- Lu2Cu5Zn2S8 (space group No. 6): DFT (PBEsol) cell volume per atom 18.0 Å³/atom
- LiF (space group Fm-3m): DFT (PBEsol) cell volume per atom 8.0 Å³/atom [measured: volume 8.17 Å³/atom (diffraction)]
- NbP3O10 (space group No. 1): r2SCAN meta-GGA cell volume per atom 13.9 Å³/atom
- La6Ge2I5Br2 (space group No. 12): r2SCAN+rVV10 cell volume per atom 36.9 Å³/atom
- FeVSiO5 (space group No. 15): PBE+U cell volume per atom 11.6 Å³/atom
- Tl3BiAs2 (space group No. 160): r2SCAN meta-GGA cell volume per atom 28.8 Å³/atom
- ordered Cd0.5Hg0.5Te (space group No. 115): DFT-LDA cell volume per atom 32.9 Å³/atom
- Ti3AlC (space group No. 221): DFT (PBEsol) cell volume per atom 14.2 Å³/atom
- CsCa2Br5 (space group No. 140): r2SCAN meta-GGA cell volume per atom 32.9 Å³/atom
- ZnAuGaO3 (space group No. 160): r2SCAN meta-GGA cell volume per atom 12.0 Å³/atom
- TaMo (space group P4/nmm): DFT-LDA cell volume per atom 16.0 Å³/atom
- Li3LaFeN3 (space group R-3): r2SCAN+rVV10 cell volume per atom 11.6 Å³/atom
- NaAsTe2 (space group No. 15): r2SCAN meta-GGA cell volume per atom 31.6 Å³/atom
- KAcO2 (space group No. 194): DFT (PBEsol) cell volume per atom 19.9 Å³/atom
- GdCr(NH2)6 (space group No. 148): r2SCAN+rVV10 cell volume per atom 7.8 Å³/atom
- AlCrN2 (space group No. 166): r2SCAN meta-GGA cell volume per atom 8.6 Å³/atom
- Li2SrAg2 (space group I4/mmm): r2SCAN meta-GGA cell volume per atom 23.2 Å³/atom
- Co5O8 (space group R-3m): r2SCAN+U cell volume per atom 9.9 Å³/atom
- Ge3Si (space group P-4m2), +3% uniaxial strain along [001]: r2SCAN meta-GGA cell volume per atom 22.4 Å³/atom
- HfTi2O6 (space group No. 21): PET-MAD-S 1.6 (machine-learned potential) cell volume per atom 21.2 Å³/atom
- As4O6 (space group I-43m): r2SCAN+rVV10 cell volume per atom 19.1 Å³/atom [measured: As4O6 (P21/c): volume 16.56 Å³/atom (diffraction)]
- cubic ruthenium ditelluride: PET-OMAD-S (machine-learned potential) cell volume per atom 21.8 Å³/atom [measured: volume 21.75 Å³/atom (diffraction)]
- Y2Mg6S9 (space group No. 12): HSE06 hybrid DFT cell volume per atom 19.9 Å³/atom
- rubidium chloride (space group No. 166): DFT (PBEsol) cell volume per atom 29.4 Å³/atom [measured: RbCl (Fm-3m): volume 35.63 Å³/atom (diffraction)]
- ordered Cd0.75Zn0.25O (space group No. 44): DFT (PBE) cell volume per atom 15.0 Å³/atom
- Ba4LaSbTe4 (space group No. 139): r2SCAN+rVV10 cell volume per atom 41.2 Å³/atom
- YO(OH) (space group Pmn21): r2SCAN+rVV10 cell volume per atom 10.7 Å³/atom
- magnesium bismuthide (space group No. 12): DFT (PBEsol) cell volume per atom 27.5 Å³/atom
- Na3SbTe4 (space group No. 217): r2SCAN+rVV10 cell volume per atom 31.8 Å³/atom
- CuTaO2I2 (space group No. 63): r2SCAN+rVV10 cell volume per atom 21.1 Å³/atom
- BaSr3Pt2 (space group P-4m2): r2SCAN+rVV10 cell volume per atom 33.7 Å³/atom
- Li4SeBr2 (space group No. 160): r2SCAN+D4 cell volume per atom 21.4 Å³/atom